DFT results

ordered K0.8Na0.2F (#166) was studied in r2SCAN, where its V/N equals 17.4 Å^3/atom.
the lithium barium beryllium boride Li3Ba3BeB23 (#99) was studied in r2SCAN, where its V/N equals 10.6 Å^3/atom.
the potassium niobium oxide KNb13O33 (#47) was studied in r2SCAN, where its V/N equals 15.1 Å^3/atom.
the potassium gallium silicide KGaSi (#187) was studied in PBEsol, where its V/N equals 26.5 Å^3/atom.
Within r2SCAN, La2Au2SnSi (P3m1) is found to have a V/N of 25.2 Å^3/atom.
As measured, C10H10F2S2 (P-1) has a volume of 10.82 Å³/atom (296 K, diffraction). Within r²SCAN+rVV10, C10H10F2S2 (#2) is found to have a V/N of 10.0 Å^3/atom.
the zinc cadmium tin oxide ZnCdSn3O8 (#8) (+1% uniaxial strain parallel to [010]) was studied in PBEsol+D3(BJ), where its V/N equals 13.1 Å^3/atom.
C9H4BrNS3 (#15) was studied in r²SCAN+rVV10, where its V/N equals 14.1 Å^3/atom.